Hg3(BF4)F [P1] by optB86b-vdW → average volume per atom 20.2 Å³/atom
PI₄Br [P4̄3m] by DFT-HSE06 → calculated direct band gap 2.50 eV
La₂Ce₂Al₃O₁₀ [I4/mmm] by DFT-PBE → heat of formation -3.15 eV atom⁻¹
WCo7P2 [I4/mmm] by DFT-r2SCAN → largest atomic magnetic moment 1.11 μB, magnetisation μ_0M 0.19 T, Fermi-level spin polarization magnitude 11 %, lowest energy among non-FM spin configurations, referenced to FM 14.9 meV per magnetic atom
Ge-doped AlSb (10^20.7 cm⁻³) grown at 900 °C with an anion share of 0 by r²SCAN → log10 p (cm^-3) 20.62, dopant chemical potential relative to saturation 0.139 eV
Rb₂CuF₆ [I4/mmm] by DFT-r2SCAN → ρ 3.86 g/cm^3, cohesive energy (E_coh) 3.40 eV atom⁻¹
Ti3V3Sn2 [R32] by DFT-r2SCAN → ρ 6.55 g/cm^3, cohesive energy (E_coh) 4.54 eV atom⁻¹, DOS at the Fermi level 0.95 per eV per atom
Cs₂Ag₂CrS₄ [Ibam] by r²SCAN+rVV10 → ρ 4.73 g/cm^3, cohesive energy (E_coh) 3.53 eV atom⁻¹
GeI2 [R-3m] by DFT-HSE06 → calculated direct band gap 2.63 eV; vs observed: GeI2 (P-3m1): band gap = 2.59 eV (optical measurement)
δ-TiH₂ [Fm3̄m] by DFT-PBEsol → a-axis lattice constant 4.376 Å, ρ 3.954 g/cm^3, average nearest-neighbour interatomic distance 1.895 Å, shortest center-to-vertex distance in the H coordination polyhedron 1.895 Å, maximum distance from H to its first-shell neighbors 1.895 Å; vs observed: a = 4.432 Å (diffraction), density = 3.752 g/cm³ (fcc)
(111) YPd₂Sn surface [Fm3̄m] by r²SCAN+rVV10 → E_vac − E_F 4.56 eV
Pr₂O₂Te [I4/mmm] by DFT-PBE → heat of formation -2.81 eV atom⁻¹
TeO₂ [Fdd2] by DFT-r2SCAN → net spin moment 0.00 μB per atom
ZrNi₄Al₈ [I4/mmm] by PBEsol, quasi-harmonic to first order → average linear thermal expansion coefficient at 300 K (PBEsol) 11.1 ppm/K, DFT-PBEsol average linear TEC in the range 300–1000 K 12.1 ppm/K, mode-averaged Grüneisen parameter at 300 K calculated with the PBEsol functional 1.71, isochoric thermal pressure coefficient at 300 K calculated with the PBEsol functional 4.62 MPa/K
SnGeSi₂O₈ [Cmm2], -1.6% isotropic strain within the (100) plane by PBEsol+D3 → conduction-band effective mass 0.33 mₑ
RbLiWO₄ [I4̄] by DFT-HSE06 → calculated band gap 6.51 eV
Ba₃VPt₄ [I4̄3m] by DFT-r2SCAN → heat of formation -0.47 eV atom⁻¹
CoSnO₃ [R3̄], compare: mixture by RPBE → volume calculated with the RPBE functional 12.09 Å³/atom, RPBE formation energy -1.023 eV atom⁻¹, maximum local magnetic moment (RPBE) 2.49 μB
Cs2AuC6 [P-3m1], wavelength: 633, thickness: 10 by PBE, for the best-conducting or the mean polarisation → ħω_p of the lowest plasmon (most conductive polarisation or polarisation average) 1.75 eV
PtSi₂P₂ [P2₁] by r²SCAN+rVV10 → heat of formation -0.47 eV atom⁻¹
Lu₂RuTl [P4/mmm] by DFT-r2SCAN → calculated band gap 0.00 eV
ordered AlP₀.₅Sb₀.₅ [R3m], +1% isotropic strain within the (0001) plane by PET-OMat-S (machine-learned potential) → strain energy E_s 1.967 meV/atom, average in-plane stress (σ_xx + σ_yy)/2 (tensile > 0) 1.249 GPa
Pt2Si [I4/mmm], +3.38% shear strain between [100] and [001] by DFT-PBEsol (remark: doubtful: the differences between the cells may be largely numerical noise or rounding) → ρ(300 K) 4.2 μΩ-cm; vs observed: Pt2Si (I4/mmm): resistivity = 35.2 μΩ cm (film, 295 K, four-point probe)
C40 NbSi₂ [P6₂22] by DFT-r2SCAN → ρ 5.67 g/cm^3, cohesive energy (E_coh) 5.79 eV atom⁻¹, DOS at the Fermi level 0.34 per eV per atom; vs observed: density = 5.66 g/cm³ (C40)
MAX-phase Ti₂GaN by DFT-r2SCAN → net spin moment 0.00 μB per atom
NbRhAs [Pnma] by DFT-r2SCAN → average volume per atom 15.4 Å³/atom
BaPdSi [P2₁3] by r²SCAN with spin-orbit coupling → mean spin-splitting energy ⟨ΔE⟩ at E_F (r²SCAN) 29 meV
Ta₂MoTc [Fm3̄m] by DFT-r2SCAN → phonon-limited resistivity at 300 K along the most conductive direction (r2SCAN) 5.42 μΩ-cm
GaSb, -2.4% isotropic strain within the (001) plane by DFT-PBEsol → shear sound speed (polycrystalline) 2.328 km s⁻¹, elastic Debye temperature θ_D 254.9 K; vs observed: unstrained GaSb (F-43m): transverse speed of sound = 2.52 km/s, Debye temperature = 265 K (bulk value)
YNiC₂ [Amm2] by optB88-vdW → density of states within about 0.2 eV of the Fermi energy 0.316 states/eV per atom, average v_F 3.572 10⁵ m/s
Ba5Sb4 [Cmce] by G0W0 from r²SCAN (with r²SCAN's spin-orbit coupling added) → calculated min. direct gap (G0W0, incl. SOC) 1.24 eV, calculated minimum direct gap minus fundamental gap from G0W0 with spin-orbit coupling 0.32 eV
CuScS₂ [R3m] by DFT-r2SCAN → G 35.8 GPa, tensile modulus 94.8 GPa